Simulation summary

When Pb2As2S5 (P21) is calculated with r2SCAN meta-GGA, the atomic volume is 24.9 Å³ per atom. Experimentally, it has a volume of 23.64 Å³/atom (diffraction).
We ran r2SCAN meta-GGA on TaCrB4 (Immm) and found that its atomic volume is 8.7 Å³ per atom.
We ran r2SCAN meta-GGA on Mo2Mn4Zn3Al2B2 (Cmmm) and found that its atomic volume is 13.0 Å³ per atom.
We ran HSE06 hybrid DFT on RaSrBr4 (R-3m) and found that its atomic volume is 37.5 Å³ per atom.